| formula | symmetry | system | experimental value | functional | incompressibility [GPa] |
|---|---|---|---|---|---|
| gallium aluminum nitride Ga2AlN3 | I-4m2, tetragonal | - | - | DFT (PBEsol) | 193 |
| face-centered cubic iridium | - | - | bulk modulus = 326 GPa (powder, synchrotron XRD in diamond anvil cell) | DFT (PBEsol) | 391 |
| YTh2Ni3Al3 | Amm2 | no spin | - | r2SCAN meta-GGA | 104 |
| Rb-W compound Rb3W | Fm-3m, cubic | - | - | DFT (PBEsol) | 9 |